DFT results

B3 aluminum monophosphide, +1% (001) biaxial strain by GW (G0W0@PBE) => theoretical bandgap 2.22 eV; vs expt.: unstrained AlP (F-43m): band gap = 2.45 eV (300 K)
trigonal AlBNP (space group P3m1) by GW (G0W0@PBE) => theoretical minimum vertical band gap 2.372 eV
tetragonal GeSi$_{3}$ (space group P$\bar{4}$m2), -1.6% (001) biaxial strain by MACE-MPA-0 (machine-learned potential) => V/N 20.7 Å³/atom
monoclinic molybdenum(IV) selenide (MoSe$_{2}$) (space group P2$_{1}$/m) by HSE06 => theoretical bandgap 0.00 eV; vs expt.: MoSe2 (2H, P63/mmc): band gap = 1.09 eV (bulk)
rhombohedral Cl$_{3}$IK$_{2}$ (space group R$\bar{3}$m), gap: HSE06, wavelength: 589, thickness: 500 by an independent-particle absorption spectrum (PBE, shifted to HSE06's gap) => theoretical blueshift of the optical absorption onset from the electronic band gap 1.40 eV, difference in optical absorption threshold between polarizations 0.06 eV, abs. coeff. (589 nm) 0.00 per μm, maximum theoretical power conversion efficiency (PCE) of a solar absorber layer 500 nm thick 0.2 %, Abbe number V$_{d}$ 20.3
c-boron monophosphide, -2% strain applied along the [111] axis by GW (G0W0@PBE) => theoretical minimum vertical band gap 4.086 eV; vs expt.: BP (F-43m): smallest direct gap = 4.25 eV (film, photo- and electroreflectance)
hexagonal B$_{2}$LaRh$_{3}$ (space group P6/mmm) by PBE => V/N 13.8 Å³/atom; vs expt.: volume = 13.63 Å³/atom (diffraction)
cubic strontium hafnium oxide (space group Pm$\bar{3}$m) by PBEsol (remark: doubtful) => hole conductivity effective mass (directional harmonic mean) 1.240 m_e
cubic CoHf$_{4}$Re$_{3}$ (space group Im$\bar{3}$m) by r2SCAN => volumetric mass density 16.22 g/cm^3, formation energy ΔE$_{cp}$ relative to the most competing phases 46 meV atom⁻¹, cohesive energy 6.95 eV atom⁻¹, density of states at the Fermi energy 0.68 per eV per atom
InGaS2 (space group P63mc) by r²SCAN+rVV10 => m*$_{DOS}$,e 0.20 m_e, minimum directional electron effective mass 0.21 m_e, electron effective mass in the heaviest direction 0.23 m_e, CB to CB+1 separation ΔE at the CBM k-point 0.67 eV, density of states effective mass of holes m$_{dh}$ 1.08 m_e, smallest principal effective mass of holes 0.19 m_e
c-Zr3N4 (space group I-43d) by r2SCAN => volumetric mass density 7.03 g/cm^3, formation energy ΔE$_{cp}$ relative to the most competing phases 61 meV atom⁻¹, cohesive energy 6.92 eV atom⁻¹; vs expt.: density = 7.15 g/cm³ (cubic (c-Zr3N4))
Chevrel-type CdMo$_{6}$Se$_{8}$ by r²SCAN, from the optical spectrum => plasma frequency ω$_{p}$ of the free electrons 1.32 eV
monoclinic BBeF$_{5}$ (space group P2$_{1}$) by r²SCAN+rVV10 => volumetric mass density 2.52 g/cm^3, formation energy ΔE$_{cp}$ relative to the most competing phases 5 meV atom⁻¹, cohesive energy 5.32 eV atom⁻¹
MoSTe (space group R3m), sheet, 2 layers by r²SCAN+rVV10 => cleaving energy 0.54 J/m²
rhombohedral F$_{6}$HfNi (space group R$\bar{3}$) by r²SCAN+U => volumetric mass density 5.14 g/cm^3, formation energy ΔE$_{cp}$ relative to the most competing phases 13 meV atom⁻¹
cubic RhZn (space group Pm$\bar{3}$m) by r²SCAN+rVV10 => volumetric mass density 10.62 g/cm^3, formation energy ΔE$_{cp}$ relative to the most competing phases -41 meV atom⁻¹, cohesive energy 4.19 eV atom⁻¹, density of states at the Fermi energy 0.46 per eV per atom
HBO2 (space group Cc), gap: G0W0 by the Bethe-Salpeter equation (on r²SCAN's bands) => S$_{1}$ exciton binding energy (BSE) 0.998 eV, energy separation from S$_{1}$ to the first bright excitonic state 0.000 meV, total oscillator strength of the lowest bright exciton 2.20 per nm³, energy of the lowest singlet exciton relative to the lowest triplet 211.9 meV
cubic elemental potassium (K) (space group Im$\bar{3}$m), -2.4% (110) biaxial strain by PBE => average DOS within approximately ±0.2 eV of the Fermi level 0.653 states/eV per atom, Fermi-surface average of v$_{F}$ 8.982 10⁵ m/s, Drude plasma energy ħω_p averaged over directions 4.652 eV, mean ρ$_{0}$ × λ over crystal directions 20.08 10⁻¹⁶ Ω m², strain energy 2.494 meV atom⁻¹, mean biaxial stress (tension positive) -0.286 GPa; vs expt.: unstrained K (Im-3m): plasma energy = 3.84 eV (300 K, extrapolated from infrared, Drude fit from infrared)
triclinic F$_{4}$Mn$_{2}$Mo$_{3}$O$_{9}$ (space group P1) by r²SCAN+U => minimum of the donor d character at the valence band edge and the acceptor d character at the conduction band edge 0.0 %
B2 TiRu (space group Pm-3m) by PBEsol => cell parameter a 3.046 Å, volumetric mass density 8.749 g/cm^3, mean nearest-neighbour distance 2.638 Å, distance from titanium to the closest atom in its first coordination shell 2.638 Å, longest center-to-vertex distance in the Ti coordination polyhedron 2.638 Å; vs expt.: a = 3.06 Å
triclinic Ag$_{3}$F$_{8}$ (space group P$\bar{1}$), element: Ag by PBEsol+U+V => average U value from linear response theory 7.17 eV, mean linear-response V (metal–ligand) 1.10 eV, PBEsol+U+V d-orbital weight at the VBM 14 %
rock-salt LiCl (space group Fm-3m) by r2SCAN => V/N 16.7 Å³/atom; vs expt.: volume = 17.00 Å³/atom (diffraction)
cubic InLu$_{3}$N$_{4}$ (space group Pm$\bar{3}$m) by r2SCAN => volumetric mass density 10.86 g/cm^3, formation energy ΔE$_{cp}$ relative to the most competing phases 69 meV atom⁻¹, cohesive energy 5.79 eV atom⁻¹, density of states at the Fermi energy 0.00 per eV per atom
Cs4AgCl3 (space group P4/mmm) by r²SCAN+rVV10 => volumetric mass density 4.34 g/cm^3, formation energy ΔE$_{cp}$ relative to the most competing phases 55 meV atom⁻¹, cohesive energy 2.98 eV atom⁻¹
rhombohedral Al$_{2}$B$_{2}$CaO$_{7}$ (space group R$\bar{3}$c) by r2SCAN => formation energy from the elements -3.07 eV atom⁻¹
Na2Ca2N (space group P-3m1) by r2SCAN => magnetic moment 0.00 μ_B/atom
tetragonal BrIPd (space group I4$_{1}$) by r²SCAN+rVV10 => magnetic moment 0.00 μ_B/atom
ε-dititanium nitride (space group P4$_{2}$/mnm), +1.2% (001) biaxial strain by MACE-MPA-0 (machine-learned potential) => strain energy 4.047 meV atom⁻¹, mean biaxial stress (tension positive) 4.273 GPa
tetragonal N$_{4}$ScTi$_{3}$ (space group I4/mmm) by r2SCAN => V/N 9.9 Å³/atom
monoclinic trimagnesium diantimonide (Mg$_{3}$Sb$_{2}$) (space group C2/m) by PBEsol => V/N 25.8 Å³/atom; vs expt.: Mg3Sb2 (P-3m1): volume = 26.18 Å³/atom (diffraction)
tetragonal Mo$_{2}$Ta (space group I4/mmm) by PET-OMAD-S (machine-learned potential) => elastic stiffness constant C$_{44}$ 71.99 GPa, Poisson's ratio ν$_{H}$ in the Hill approximation 0.341, longitudinal acoustic velocity (polycrystalline average) 5.183 km/s, polycrystalline transverse sound velocity 2.548 km/s, Θ$_{D}$ (elastic) 337.9 K
4 µm film of 4H-polytype Al$_{3}$GaN$_{4}$ doped to 2 × 10¹⁵ per cm³ by PBE bands corrected to HSE06 with PBE electron-phonon scattering, in an energy-diffusion equation => field at which the electron impact ionization coefficient reaches 10⁴ cm⁻¹ 6.31 MV/cm